Ba₂BiO₆Sb (space group No. 148), electron transport by HSE06 + spin-orbit coupling => thermoelectric power (TEP) at 600 K with doping of 1e+18 per cubic centimetre -578 μV K⁻¹, thermoelectric power (TEP) at 600 K with doping of 1e+19 per cubic centimetre -382 μV K⁻¹, thermoelectric power (TEP) at 600 K with doping of 1e+20 per cubic centimetre -200 μV K⁻¹, thermoelectric power (TEP) at 600 K with doping of 1e+21 per cubic centimetre -76 μV K⁻¹
barium magnesium tungstate (space group No. 139) by PET-OMAD-S (machine-learned potential) => cell volume per atom 13.2 Å^3/atom [expt.: Ba2MgWO6 (Fm-3m): volume = 13.32 Å³/atom (diffraction)]
NiPtSr₂ (space group No. 160) by r²SCAN+rVV10 => plasma frequency 2.68 eV, Fermi-surface rms average of vF 4.94 ×10⁵ m/s, electrical resistivity times electron MFP 37.3 ×10⁻¹⁶ Ω m², min. plasma freq. 2.54 eV, maximum Drude plasma frequency 2.74 eV, ρλ product along the best axis 32.4 ×10⁻¹⁶ Ω m²
Ag₂BeSiTe₄ (space group No. 82) by GW (G0W0 from r²SCAN) => computed band gap 1.90 eV
Mg₂S₅SeZn₄ (space group No. 156) by HISS => computed band gap 3.33 eV
amorphous Sn57Zn43 oxide by r²SCAN+rVV10 (remark: a learned potential made the glass) => Cahill-Watson-Pohl minimum thermal conductivity at T = 300 K 0.99 W/m-K, high-temperature minimum thermal conductivity (Cahill model) 1.1 W/m-K, P-wave velocity VP 5.42 km/s, vT 2.68 km/s
AlAtCaO₆ (space group No. 163) by r²SCAN shifted to the HSE06 gap => RI (long-wavelength limit) 1.97, high-frequency relative permittivity 3.87, refractive index at 589 nm 2.05, optical anisotropy Δn in the long-wavelength limit 0.155, refractive-index anisotropy at 589 nm 0.189, Abbe's number 14
spinel MgO₄Rh₂ by r²SCAN => ΔEf -1.50 eV atom⁻¹
RaGdCuO2(BO3) (space group P4bm) by r²SCAN => effective mass of electrons 1.00 m0
CuHPuSb (space group No. 156) by r²SCAN => cell volume per atom 17.8 Å^3/atom
Ba₃Cr₂O₉Sb (space group No. 40) by r²SCAN+U => E_hull 7 meV/atom, volumetric mass density 6.50 g/cm^3, formation energy with SOC -2.590 eV atom⁻¹
Cu₄Ga₃La₂Rh (space group No. 115) by r²SCAN => unscreened plasma energy of the conduction electrons 4.47 eV, unscreened plasma energy (minimum over polarisation directions) 3.08 eV, lowest bulk plasmon energy 13.13 eV, plasmonic FOM (−Re ε/Im ε) at 633 nm 0.59, absorptance averaged over the solar spectrum in the opaque limit 35 %, light transmittance τv of a 10 nm layer 33 %
MgN₄Ti₃(110) slab (space group No. 65), outermost layer half a layer of MgTi, subsurface 2 N by r²SCAN => average surface stress (fxx + fyy)/2 (positive in tension) -0.2 N/m
Cd2GeSe4 (space group I-42m) by r²SCAN => direction-averaged optical dielectric constant 6.141, directionally averaged long-wavelength refractive index 2.478
4H-strontium manganese trioxide by r²SCAN+U => bulk modulus K 140 GPa [expt.: bulk modulus = 115.6 GPa (4-layer polytype, powder, synchrotron XRD in diamond anvil cell)]
Sc2GaS4 (space group R-3m), (01-15) surface by r²SCAN (remark: may be polar) => surface formation energy 0.43 J/m²
Pr₃SnTe₂(131) slab (space group No. 15) by r²SCAN+rVV10 => surface formation energy 0.66 J/m²
Mn(SO4)2 (space group R3) by r²SCAN+U shifted to the HSE06 gap => computed absorption onset relative to the band gap 0.04 eV, direct absorption edge (α = 10 μm⁻¹) 1.90 eV, optical absorption coefficient for vertical transitions at a wavelength of 589 nm 15 per μm, ideal solar conversion efficiency of a 0.5 micron thick PV cell without phonon-assisted absorption 25.1 %
InSe (0001) [P6̄m2]/hexagonal MoS₂ (0001) interface by r²SCAN+rVV10 => work of interfacial separation 0.244 J/m², shortest interatomic distance across the interface 3.38 angstrom, potential step due to the interface dipole 0.0465 eV
InLa₂Ni (space group No. 123) by r²SCAN => R(450 nm) 53 %, R(550 nm) 62 %, R(633 nm) 59 %, R(650 nm) 58 %
Hf₃S₃Se₂Te (space group No. 156), bismuth replacing tellurium (Bi(Te)), substituted fraction x = 1/4 by r²SCAN => electronic density of states near the Fermi level (within about 0.4 eV) 0.189 states/eV per atom
BGaN₂ (space group No. 187), at 3 GPa by rev-vdW-DF2 => cell volume per atom 11.7 Å^3/atom
AsGaO₆Ti (space group No. 14) by PET-MAD, harmonic, on a structure that the potential relaxed and DFT didn't => lowest Γ-point optical phonon frequency from a machine-learned potential (negative if imaginary) 83 cm-1, highest Γ-point phonon frequency without LO-TO splitting (machine-learning potential) 843 cm-1, MLIP-predicted frequency of the softest cell-doubling mode (negative for an unstable mode) 58 cm-1, most negative phonon frequency (MLIP, 0 if no imaginary modes) 0 cm-1, maximum phonon frequency (machine-learning potential) 843 cm-1, average vibrational frequency calculated with a machine-learned force field 415 cm-1
I-4 Ni3P(110) on R3m GeTe(11-20) by r²SCAN+rVV10 (remark: this method failed a lab check: work of separation) => work of interfacial separation 1.45 J/m²
silver(I) permanganate (space group No. 14), vacancy on the oxygen sublattice (V(O)), site multiplicity 4, Wyckoff letter e, coordinates 0.2 0.65 0.09 by r²SCAN with HSE06 band edges (remark: further charges may be stable) => zero-phonon line for electron capture in charge state +2 1.18 eV, relaxation energy for electron capture in charge state +2 0.11 eV, Eem (radiative e⁻ capture, initial charge +2) 1.08 eV, photoluminescence linewidth at 300 K for recombination of a conduction-band electron with the defect in charge state +2 0.17 eV
FeIr₆Ni (space group No. 123) by r²SCAN => G 162 GPa, Young's modulus 414 GPa, Poisson's ratio 0.28, volumetric mass density 19.3 g/cm^3, B 310 GPa, universal anisotropy index (5G_V/GR + KV/KR − 6) 0.36
Al₂IrNi₂RhTi₂ (space group No. 115) by r²SCAN => electric field gradient (EFG) Vzz at aluminum nuclei 0.133 ×10²¹ V/m², quadrupole asymmetry parameter for aluminum 0.52, abs(CQ) for Al 0.471 MHz, highest NQR transition frequency for Al 0.135 MHz
Sn₃Sr₂Zn₆ (space group No. 189) by r²SCAN => resistivity × MFP, worst axis 74.6 ×10⁻¹⁶ Ω m²
Si₄Sr₅ (space group No. 12) by r²SCAN => cell volume per atom 29.5 Å^3/atom
Cl₂Pb₂S (space group No. 164) by r²SCAN+rVV10 => ΔEf -1.08 eV atom⁻¹
Ge₃Ru₃Sc₂Zr (space group No. 38) by r²SCAN => bulk modulus K 169 GPa
O3-potassium chromium disulfide by r²SCAN => E_hull 0.0 meV/atom, cohesive energy per atom 3.82 eV atom⁻¹, volumetric mass density 3.16 g/cm^3